Simulation summary

r²SCAN run on RbBe2B2O4(BO3) (space group Pmn2_1, #31) finished: electron polaron coupling constant α = 3.23, binding energy of the electron polaron = 202 meV, polaron effective mass m*p (electron) = 1.3 m₀, ⟨ħω_LO⟩ = 60 meV
r²SCAN+rVV10 run on K2VAs2 (space group Ibam, #72), temperature: 600 K finished: cubic anharmonic force as a percentage of the harmonic force at classical thermal displacements = 29, percentage share of four-phonon interactions in the scattering of heat-conducting phonons = 19, Wigner coherence term as a percentage of total κL = 14
r²SCAN+U run on TaVO4 (space group C2/m, #12) finished: compression modulus = 189 GPa
r²SCAN+U run on AcMn3Ga4O12 (space group Im-3, #204) finished: main component Vzz of the EFG tensor at Mn = 9.03 ×10²¹ V/m², ηQ(Mn) = 0.20, Mn quadrupolar coupling constant CQ (absolute value) = 72.0 MHz, frequency of the uppermost Mn NQR line = 21.4 MHz, main component Vzz of the EFG tensor at Ga = 0.44 ×10²¹ V/m², ηQ(Ga) = 0.00
r²SCAN+rVV10 run on CsRbGd2Te4 (space group P-6m2, #187) finished: mean net atomic charge of Cs from Bader analysis = 0.75 e, mean net atomic charge of Rb from Bader analysis = 0.78 e, mean net atomic charge of Gd from Bader analysis = 1.78 e, mean net atomic charge of Te from Bader analysis = -1.27 e
r²SCAN run on Ag5Al (space group Cm, #8) finished: main component Vzz of the EFG tensor at Al = -0.16 ×10²¹ V/m², ηQ(Al) = 0.04, Al quadrupolar coupling constant CQ (absolute value) = 0.567 MHz, frequency of the uppermost Al NQR line = 0.170 MHz
r²SCAN run on Gd2CoSn4 (space group Amm2, #38) finished: main component Vzz of the EFG tensor at Co = -2.65 ×10²¹ V/m², ηQ(Co) = 0.85, Co quadrupolar coupling constant CQ (absolute value) = 27.0 MHz, frequency of the uppermost Co NQR line = 5.32 MHz
HSE06+D3 run on BPS4 (space group I222, #23) (remark: doubtful: it relaxed to a cell whose proportions differ from the given one's by over 8%) finished: V/N = 23.4 Å³ per atom; vs experiment: volume 22.15 Å³/atom (diffraction)
r²SCAN run on MnFeAl2 (space group I4/mmm, #139) finished: ε″ (interband, 0.5 eV) = 58, ε″ (interband, 0.75 eV) = 37, ε″ (interband, 1 eV) = 35, ε″ (interband, 1.25 eV) = 33, ε″ (interband, 1.5 eV) = 31, ε″ (interband, 2 eV) = 22
PET-MAD, Reuss's bound at 300 K, on a structure that the potential relaxed and DFT didn't run on zircon-type LuPO4 finished: compression modulus = 137 GPa; vs experiment: bulk modulus 169.3 GPa (Hill average of elastic constants measured by Brillouin scattering)
r²SCAN+rVV10 run on Rb2PuZrSe4 (space group P2/m, #10) finished: DOS at EF = 0.43 per eV per atom
r²SCAN with HSE06 band edges run on TiSn7O16 (space group Immm, #71), N(O) defect, Wyckoff 8l, x/a = 0, y/b = 0.19, z/c = 0.12 (remark: further charges may be stable) finished: photoluminescence linewidth at 300 K for recombination of a valence-band hole with the defect in charge state -1 = 0.66 eV
PET-MAD-S 1.6+D3(BJ) (machine-learned potential) run on Sn3S5Se (space group Cm, #8) finished: min. optical phonon freq. at Γ (imag. as negative) = 54.41 1/cm
r²SCAN+rVV10 run on Ga2CrTe4 (space group P-3m1, #164) finished: intraband plasma frequency = 2.06 eV, vF,rms = 3.65 ×10⁵ m/s, λ × ρ0 = 45.6 ×10⁻¹⁶ Ω m², plasma frequency along the direction where it is lowest = 1.86 eV, largest intraband plasma frequency = 2.15 eV, resistivity × MFP along the best axis = 41.5 ×10⁻¹⁶ Ω m²
HSE06+SOC run on ordered HgTe0.75Se0.25 (space group Pmn2_1, #31) finished: ratio of electrical conductivity to relaxation time at 300 K without doping = 0.47 ×10¹⁸ per Ω m s, ratio of electrical conductivity to relaxation time at 600 K without doping = 1.4 ×10¹⁸ per Ω m s, ratio of electrical conductivity to relaxation time at 900 K without doping = 2.5 ×10¹⁸ per Ω m s
r²SCAN+rVV10 run on C3H2F3N (space group P212121) finished: average volume of carbon atoms by Bader partitioning = 9.3 Å3, average volume of hydrogen atoms by Bader partitioning = 5.7 Å3, average volume of nitrogen atoms by Bader partitioning = 17.5 Å3, average volume of fluorine atoms by Bader partitioning = 15.1 Å3
r²SCAN run on BaY2O4 (space group Pnma, #62) finished: static dielectric constant ε0 = 17.9
r²SCAN+SOC run on Cu3VTe2S2 (space group Cmm2, #35), negative charge carriers (e⁻) (remark: The undoped crystal's own electrons and holes change the coefficient by 10 μV/K or more up to 10¹⁸ per cm³ at 600 K and up to 10²⁰ at 900 K, and the second set's often at heavier doping and lower temperature too. Those values, of which some even have their sign reversed, hang on the gap, and on giving electrons and holes the same relaxation time. r2SCAN usually makes a gap too narrow) finished: absolute Seebeck coefficient S(T = 900 K) at doping level N = 1e+18 cm⁻³ = 279 μV K⁻¹, absolute Seebeck coefficient S(T = 900 K) at doping level N = 1e+19 cm⁻³ = -17 μV K⁻¹, absolute Seebeck coefficient S(T = 900 K) at doping level N = 1e+20 cm⁻³ = -418 μV K⁻¹, absolute Seebeck coefficient S(T = 900 K) at doping level N = 1e+21 cm⁻³ = -245 μV K⁻¹
r²SCAN run on ZrAgAuZn (space group F-43m, #216) finished: mean net atomic charge of Zr from Bader analysis = 1.62 e, mean net atomic charge of Ag from Bader analysis = -0.28 e, mean net atomic charge of Au from Bader analysis = -1.17 e, mean net atomic charge of Zn from Bader analysis = -0.16 e
r²SCAN run on NaBi2Sb3O11 (space group Pn-3, #201) finished: mean net atomic charge of Na from Bader analysis = 0.89 e, mean net atomic charge of Bi from Bader analysis = 1.99 e, mean net atomic charge of Sb from Bader analysis = 3.08 e, mean net atomic charge of O from Bader analysis = -1.28 e
r²SCAN+rVV10 run on Cs4SnSiSe6 (space group Cm, #8), tin-119 Mössbauer spectra finished: Sn isomer shift relative to CaSnO3 or SnO2 = 1.49 mm/s, Sn Mössbauer ΔEQ = 1.13 mm/s, main component Vzz of the EFG tensor at Sn = -12.3 ×10²¹ V/m², ηQ(Sn) = 0.83
r²SCAN+SOC run on Rb3PdH5 (space group P4/mbm, #127), negative charge carriers (e⁻) finished: absolute Seebeck coefficient S(T = 600 K) at doping level N = 1e+18 cm⁻³ = -726 μV K⁻¹, absolute Seebeck coefficient S(T = 600 K) at doping level N = 1e+19 cm⁻³ = -528 μV K⁻¹, absolute Seebeck coefficient S(T = 600 K) at doping level N = 1e+20 cm⁻³ = -334 μV K⁻¹, absolute Seebeck coefficient S(T = 600 K) at doping level N = 1e+21 cm⁻³ = -154 μV K⁻¹
r²SCAN+rVV10 run on amorphous Sn45In32Ga23 oxide (remark: a learned potential made the glass; this method failed its lab check; its conductivities tend to be low) finished: κAF at 300 K = 0.806 W/(m K), Dth at 300 K = 0.324 mm²/s
r²SCAN run on Mn3Co (space group P-1) finished: average volume of manganese atoms by Bader partitioning = 12.7 Å3, average volume of cobalt atoms by Bader partitioning = 13.9 Å3